First-principles data

## TlSc(SO4)2 (space group P-3m1, trigonal)
r2SCAN results
energy above hull: 9 meV/atom
cohesive energy: 4.90 eV/atom
density: 3.84 g/cm³
formation energy with spin-orbit coupling: -1.984 eV/atom

## HfPt2S3Se3 (space group P3m1)
r2SCAN+rVV10 results
formation energy: -0.8 eV/atom

## IrNiGeSi (space group Pmn2_1, orthorhombic)
PBEsol results
lowest optical phonon at the zone centre (negative if imaginary): 89.27 cm⁻¹
electron-phonon coupling constant λ: 0.413
electrons' mean free path at 300 K: 5.420 nm

## LaY3In4 (space group Pmma, orthorhombic)
r2SCAN results
electrons per atom (filled shells, In 5s): 1.2
band centre from the Fermi level (filled shells, In 5s): -5.71 eV
electrons per atom (filled shells, In 5p): 2.2
band centre from the Fermi level (filled shells, In 5p): -2.04 eV

## Ti2WAl (space group Fm-3m)
r2SCAN results
states at Fermi level with spin-orbit coupling: 0.52 per eV per atom
cohesive energy with spin-orbit coupling: 5.39 eV/atom

## Cs3LaBr6 (space group C2/c, monoclinic)
r2SCAN+rVV10 results
energy above hull: 16 meV/atom
cohesive energy: 3.72 eV/atom
density: 4.11 g/cm³

## MgMoO4 (space group I41/amd), electrons
r2SCAN with spin–orbit coupling results
Seebeck coefficient at 900 K (doping 1e+18 per cm³): -772 μV/K
Seebeck coefficient at 900 K (doping 1e+19 per cm³): -574 μV/K
Seebeck coefficient at 900 K (doping 1e+20 per cm³): -378 μV/K
Seebeck coefficient at 900 K (doping 1e+21 per cm³): -199 μV/K

## Y3Mg3CuAgGa (space group P-6, hexagonal)
r2SCAN results
remark: metallic, and in good metals electrons carry most of the heat
bulk over shear modulus: 2.09
longitudinal sound speed: 4.66 km/s
transverse sound speed: 2.52 km/s
mean sound speed: 2.81 km/s
Debye temperature: 297 K
minimum lattice thermal conductivity: 0.68 W/(m K)

## Co5Si (space group Cmmm, orthorhombic)
r2SCAN results
density of states within about 0.2 eV of the Fermi level: 0.622 states/eV per atom
spin polarisation near the Fermi level: -45.01 %
largest spin moment on one atom: 1.776 μB

## Rb3CoH6 (space group Fm-3m, cubic)
optB86b-vdW results
volume: 15 Å³/atom

## 51R-silicon carbide
r2SCAN results
remark: signs depend on the cell's orientation
piezoelectric stress coefficient (e15): 0.01 C/m²
piezoelectric stress coefficient (e22): 0.00 C/m²
piezoelectric stress coefficient (e31): -0.03 C/m²
piezoelectric stress coefficient (e33): 0.11 C/m²

## ZrTiSe2Te2 (space group P-3m1, trigonal)
r2SCAN+D3(BJ) results
density: 5.801 g/cm³
mean distance to the nearest neighbour: 2.727 Å
lattice constant a: 3.769 Å
lattice constant c: 12.85 Å
mean distance from the Ti site to its 6 nearest neighbours: 2.765 Å

## gallium(III) sulfide (space group Imm2, orthorhombic)
r2SCAN results
remark: signs depend on the cell's orientation
Pockels coefficient (r51): 3.89 pm/V
Pockels coefficient (r23): -2.99 pm/V
Pockels coefficient (r42): -2.93 pm/V
Pockels coefficient (r13): 1.95 pm/V
Pockels coefficient (r33): 0.10 pm/V

## Cu2SiS3 (space group Cmc2_1, orthorhombic), biaxially strained by -3% in the (001) plane, cell otherwise fixed
PBE0-1/3 results
computed band gap: 3.7 eV
experiment: unstrained Cu2SiS3 (Cc): band gap 2.56 eV (powder)

## La8PdAl2 (space group C2/m, monoclinic)
r2SCAN results
states at the Fermi level: 0.84 per eV per atom

## VPt3 (space group Pm-3m), -2% uniaxial strain along [111]
PBEsol+DMFT results
largest lasting moment of a d shell in the paramagnet: 1.341 μB
largest instantaneous moment of a d shell: 2.212 μB
mass enhancement of the quasiparticles: 2.070

## hexagonal gallium nitride, In-F pair (In_Ga–F_N)
HSE06 results
binding energy (positive if they attract) (F_N(+2) + In_Ga(0) → F_N–In_Ga(+2)): 0.10 eV
binding energy (positive if they attract) (F_N(0) + In_Ga(0) → F_N–In_Ga(0)): 0.76 eV

## CaYNi2Al4 (space group Amm2, orthorhombic)
r2SCAN results
unscreened plasma energy of free electrons: 4.05 eV
least unscreened plasma energy over polarisations: 3.59 eV
lowest plasmon: 14.28 eV
sunlight absorbed by an opaque piece: 43 %
daylight through a 10 nm film: 27 %
width of hyperbolic range: 0.00 eV

## CrCo5Al6 (space group Cmmm, orthorhombic)
r2SCAN results
states at the Fermi level per eV per atom of its element (Cr 3d): 0.26
states at the Fermi level per eV per atom of its element (Co 3d): 0.30
states at the Fermi level per eV per atom of its element (Al 3p): 0.094

## SrPtO3 (space group P6_3mc, hexagonal)
r2SCAN shifted to the HSE06 gap results
refractive index at long wavelengths: 2.16
electronic permittivity: 4.66
refractive index at 589 nm: 2.23
birefringence at long wavelengths: 0.289
birefringence at 589 nm: 0.315
Abbe number: 24

## PdIr2Si2 (space group P-3m1, trigonal)
r2SCAN results
formation energy: -0.6 eV/atom

## InAsO3 (space group R3m, rhombohedral)
r2SCAN results
static dielectric constant: 7

## In0.5Ga0.5As0.25P0.75–In0.25Al0.75As0.375P0.625 heterointerface grown on GaAs(001)
HSE06 with spin–orbit coupling results
hole barrier from the first layer into the second: 0.364 eV
computed first layer's gap: 1.632 eV
computed second layer's gap: 1.984 eV

## LTT La2NiO4 (112), terminated by O over a half layer of O, 2 Ni, 2 O and LaO, from the bulk band edges
HSE06 results
surface ionization energy: 5.0 eV

## RbSc2Cl7 (space group Cmmm), -1.5% biaxial strain in the (001) plane
r2SCAN results
lowest optical phonon at the zone centre (negative if imaginary): 38.38 cm⁻¹
mean electronic relative permittivity: 3.489
long-wavelength refractive index (mean over directions): 1.868

## Sr3SbBO3 (space group P6_3/mmc, hexagonal)
r2SCAN+rVV10 results
bulk modulus: 59 GPa

## Ac2CoSnO6 (space group C2/m, monoclinic)
r2SCAN+U shifted to the HSE06 gap results
refractive index at 589 nm (perpendicular to the bc plane): 2.08
refractive index at 589 nm (along b): 2.08
refractive index at 589 nm (along c): 2.12

## Sn5Te6 (001) (space group C2/m, monoclinic), terminated by a half layer of Sn over 3 Te
r2SCAN+rVV10 results
work function: 4.5 eV

## Ba3SrMo2O9 (space group P-3m1)
r2SCAN+U results
electron mass (in the ab plane): 1.3 m_e
electron mass (along c): 1.3 m_e

## Be4Po3Se (space group Pmn2_1, orthorhombic), interstitial H (H_i)
the study of a defect (r2SCAN, against HSE06's band edges) results
defect's formation energy in mid-gap, under the growth that favours it: 1.00 eV

## triclinic tin(II) pyrophosphate
r2SCAN results
elastic constant (C45): -5.2 GPa
elastic constant (C46): -1.7 GPa
elastic constant (C56): -1.3 GPa

## HoNiGa (space group Pnma, orthorhombic)
r2SCAN results
remark: metallic, and in good metals electrons carry most of the heat
bulk over shear modulus: 3.50
longitudinal sound speed: 3.89 km/s
transverse sound speed: 1.77 km/s
mean sound speed: 2.00 km/s
Debye temperature: 229 K
minimum lattice thermal conductivity: 0.62 W/(m K)